Simulation summary

Task: estimate the PBEsol result for Ta4VN5 (P-6m2).
Answer: elastic constant C33 867.5 GPa, elastic constant C44 247.8 GPa, Poisson's ratio (Hill average) 0.211, longitudinal speed of sound in a polycrystal 7.129 km/s, transverse speed of sound in a polycrystal 4.313 km/s and elastic Debye temperature 653.9 K

Q: What does optB86b-vdW give for cubic TlMnCl3?
A: The elastic constant C33 is 66.9 GPa, the elastic constant C44 is 17.9 GPa and the elastic constant C66 is 17.9 GPa.

Task: estimate the r2SCAN0 result for ZB InAs.
Answer: elastic constant C33 93.2 GPa, elastic constant C44 43.0 GPa and elastic constant C66 43.0 GPa
In experiments on it, the C44 is 39.6 GPa.

Task: estimate the MS2 result for NdB6 (Pm-3m, cubic).
Answer: elastic constant C33 497 GPa, elastic constant C44 68.7 GPa and elastic constant C66 68.7 GPa
Experiment gives it a C44 of 59 GPa (single crystal, 200 K, ultrasonic).

Task: estimate the PBEsol result for LaZr2Ir2 (I4/mmm, tetragonal).
Answer: elastic constant C33 181.1 GPa, elastic constant C44 22.97 GPa, Drude plasma energy (mean over directions) 3.650 eV, Drude plasma energy (in the basal plane) 3.899 eV, Drude plasma energy (along c) 3.093 eV and resistivity times mean free path, ρλ (mean over directions) 15.49 10⁻¹⁶ Ω m²

Task: estimate the HSE12s result for CaNiCuSi2 (I-4m2, tetragonal).
Answer: elastic constant C33 172.1 GPa, elastic constant C44 57.84 GPa, Poisson's ratio (Hill average) 0.276, longitudinal speed of sound in a polycrystal 6.197 km/s, transverse speed of sound in a polycrystal 3.448 km/s and elastic Debye temperature 456.5 K

Task: estimate the optB88-vdW result for delta′-LiAl3 (Pm-3m, cubic).
Answer: elastic constant C33 129 GPa, elastic constant C44 33.9 GPa and elastic constant C66 33.9 GPa

Task: estimate the r2SCAN result for Ir3Ga2Al (P4/mmm).
Answer: elastic constant C33 321.5 GPa, elastic constant C44 85.32 GPa, Poisson's ratio (Hill average) 0.361, longitudinal speed of sound in a polycrystal 4.812 km/s, transverse speed of sound in a polycrystal 2.241 km/s and elastic Debye temperature 314.0 K

Task: estimate the HSE03 result for NbRh3In2 (P4/mmm, tetragonal).
Answer: elastic constant C33 263.6 GPa, elastic constant C44 96.32 GPa, Poisson's ratio (Hill average) 0.322, longitudinal speed of sound in a polycrystal 5.144 km/s, transverse speed of sound in a polycrystal 2.636 km/s and elastic Debye temperature 348.1 K